How well do first-principles methods describe β-FeSe (P4/nmm)?

Formation energy. Calculations give -0.406 eV/atom with LAK, -0.281 eV/atom with BEEF-vdW, -0.382 eV/atom with r2SCAN+rVV10, -0.526 eV/atom with HSEsol, -0.245 eV/atom with revTPSS, -0.518 eV/atom with r2SCANh, -0.312 eV/atom with revPBE, -0.309 eV/atom with RPBE, -0.39 eV/atom with r2SCAN+D3, -0.399 eV/atom with r2SCAN+D4, -0.282 eV/atom with vdW-DF2, -0.604 eV/atom with B3LYP, -0.412 eV/atom with r²SCAN and -0.586 eV/atom with PBE0. Measurements give -75.3 kJ/mol, or -0.39 eV/atom (formation enthalpy, 298 K) and -69 kJ/mol, or -0.358 eV/atom (formation enthalpy, 298 K).

Density. Calculations give 5.33 g/cm³ with r2SCAN+rVV10. Measurements give 6.7 g/cm³ (300 K).

Volume. Calculations give 19.31 Å³/atom with revTPSS, 28 Å³/atom with RPBE, 22.38 Å³/atom with vdW-DF2, 21.54 Å³/atom with MS2, 30.4 Å³/atom with revPBE, 21.01 Å³/atom with r2SCAN+rVV10, 21.09 Å³/atom with r2SCAN+D3, 20.95 Å³/atom with OFR2, 24.92 Å³/atom with PBE0, 22.61 Å³/atom with BEEF-vdW, 22.84 Å³/atom with r2SCANh, 21.95 Å³/atom with HSEsol, 22.29 Å³/atom with r²SCAN and 42.6 Å³/atom with B3LYP. Experiment gives 19.65 Å³/atom (293 K, diffraction), 19.68 Å³/atom (293 K, diffraction) and 19.66 Å³/atom (295 K, diffraction).

Lattice constant a. Calculations give 3.91 Å with r2SCAN+rVV10, 3.912 Å with r2SCAN+D3, 3.888 Å with vdW-DF2, 3.919 Å with r2SCAN+D4, 3.931 Å with r²SCAN, 3.783 Å with OFR2, 4.257 Å with PBE+U, 3.63 Å with revTPSS and 3.832 Å with MS2. In the lab it is 3.772 Å (tetragonal, PbFCl-like, powder, 300 K, X-ray PDF refinement), 3.76 Å (tetragonal P4/nmm, polycrystal, 70 K, neutron powder diffraction), 3.765 Å (bulk, unstrained) and 3.774 Å (X-ray diffraction).

Debye temperature. Calculations give 216 K with optB88-vdW, 229 K with rev-vdW-DF2, 235 K with vdW-DF3-opt2, 218 K with rVV10, 196 K with GGA-PBEsol, 276 K with revPBE+D3, 171 K with r²SCAN, 225 K with DFT-LDA, 192 K with LAK, 191 K with revTPSS, 152 K with PBE0, 190 K with HSEsol, 159 K with MS2 and 78.2 K with GGA-PBE. In the lab it is 200 K (roughly, from the speeds of sound, on a single crystal).

Cohesive energy. Calculations give 4.01 eV/atom with r²SCAN and 4.2 eV/atom with r2SCAN+rVV10. Experiment gives 707 kJ/mol, or 3.66 eV per atom (heats of formation).